HSE gives CaRu2BSi2 (No. 123) a mean atomic volume of 15 Å³ per atom. r2SCAN+D3(BJ) gives EuGe2-type barium silicide (+1.5% (0001) biaxial strain) a mean atomic volume of 26 Å³ per atom. When unstrained BaSi2 (P-3m1) is measured, the volume is 25.20 Å³/atom (diffraction). r2SCAN+rVV10 gives K2CdO2 (No. 60) a mean atomic volume of 19 Å³ per atom. Experiment gives it a volume of 19.20 Å³/atom (diffraction). r²SCAN predicts that CuAgO3 (No. 5) (1/1 superlattice) has a mean atomic volume of 11 Å³ per atom. r²SCAN predicts that ordered Mg0.25Zn0.75Se (No. 215) has a mean atomic volume of 24 Å³ per atom. r2SCAN+U+rVV10 predicts that K2CuBr2Cl2 (Fmmm) has a mean atomic volume of 30 Å³ per atom. r²SCAN gives Bi2In13Se21 (No. 148) a mean atomic volume of 30 Å³ per atom. LAK predicts that WC-type ZrSe has a mean atomic volume of 21 Å³ per atom. r²SCAN gives CaZrZn2 (No. 123) a mean atomic volume of 21 Å³ per atom. r²SCAN gives PtCuGaAl (F-43m) a mean atomic volume of 14 Å³ per atom. r²SCAN gives Fe6Ir2GaGe3 (No. 119) a mean atomic volume of 13 Å³ per atom. r²SCAN predicts that Ce2NiS4 (No. 11) has a mean atomic volume of 21 Å³ per atom. r²SCAN predicts that KLiHgTe2 (I-4m2) has a mean atomic volume of 31 Å³ per atom. PET-OMat-S (machine-learned potential) predicts that Pb3Au2Zn2P4 (No. 164) has a mean atomic volume of 22 Å³ per atom. r²SCAN predicts that HfRh2Au (P4/mmm) has a mean atomic volume of 16 Å³ per atom. vdW-DF3-opt2 predicts that BaSrC2O6 (No. 6) has a mean atomic volume of 14 Å³ per atom.